1. Cl12 Na5 U2 (No. 2): r2SCAN+U ΔH_f -2.13 eV per atom
2. Ca1 Li1 Sn1 (No. 139): HSE06 hybrid DFT volume 26.1 Å^3/atom
3. Fe1 Mn1 Zn2 (No. 65): r2SCAN meta-GGA Mn magnetic moment 3.45 Bohr magnetons, Fe magnetic moment 2.69 Bohr magnetons, Zn magnetic moment -0.09 Bohr magnetons
4. IrO2 (iridium(IV) oxide) (No. 136), (101) surface plane, terminated by O over Ir: r2SCAN meta-GGA workfunction 5.33 eV
5. As1 Sb1 Se2 Te1 (No. 160), germanium on the arsenic site, in the growth regime where the defect forms most readily: r2SCAN+rVV10 with HSE06 band edges defect formation energy ΔH_D,q (q = 0, E_F = E_V) 0.45 eV, defect formation energy ΔH_D,q (q = -1, E_F = E_V) 0.45 eV
6. As2 Cr1 O12 Zr2 (No. 60), copper at an interstitial site: r2SCAN meta-GGA relaxation volume Ω_rel of an interstitial copper atom -5.9 Å³, change in total magnetic moment of the cell on adding one Cu atom 1 Bohr magnetons
7. Cu1 Ru1 Zn2 (No. 225): r2SCAN meta-GGA lightness in the CIE L*a*b* color space 75, a* 3, b* 2, C* 3
8. Cl2 Na5 P1 S4 (No. 38): r2SCAN+SOC spin-orbit-induced spin splitting in the valence band 0.00 meV, spin splitting of the conduction band 0.00 meV
9. L12 CrPt3 (No. 221): DFT (PBEsol) DOS within ~0.4 eV of E_F 1.072 states/eV per atom, spin polarisation near the Fermi level 61.57 %, largest on-site spin moment 2.702 Bohr magnetons; vs experiment: ordered moment = 2.22 μB (for Cr, 300 K, ordered alloy)
10. alpha-zinc diphosphide, uniaxially strained by -0.75% along [001]: DFT (PBEsol) softest optical mode frequency at q = 0 (negative if unstable) 57.58 cm⁻¹, average high-frequency dielectric constant 10.32, zero-frequency electronic refractive index (directional average) 3.212; vs experiment: unstrained ZnP2 (P41212): refractive index = 3.28 (single crystal, at 632.8 nm, in the basal plane, 293 K)
11. Ca1 Cl2 F8 (No. 15): r2SCAN meta-GGA mass per unit volume 2.64 g/cm3, ΔE vs. competing phases 23 meV atom⁻¹, E_coh 2.69 eV per atom
12. Bi2 Ca1 Sc1 (No. 166): r2SCAN+rVV10 mean Bader charge on calcium atoms 1.39 e, mean Bader charge on scandium atoms 1.53 e, mean Bader charge on bismuth atoms -1.46 e
13. La5 S1 Se4 (No. 139): r2SCAN+rVV10 NN La–S separation 2.92 Å, NN La–Se separation 3.02 Å
14. LaNiO3 (Pnma), (010) surface, ending in LaO over O: r2SCAN meta-GGA workfunction 2.81 eV
15. Ag3 As1 F8 (No. 21): r2SCAN+rVV10 m_e* (DOS) 0.72 m_0, electron effective density of states (Nc) at 300 K 1.5e+19 cm^-3, energy distance from the lowest conduction band to the next 1.67 eV, hole effective mass 7.4 m_0, hole density-of-states effective mass 9.7 m_0, effective valence band density of states (300 K) 7.6e+20 cm^-3
16. monoclinic disilver carbonate, under 7.5 GPa pressure: CAM-B3LYP softest optical mode frequency at q = 0 (negative if unstable) 21.36 cm⁻¹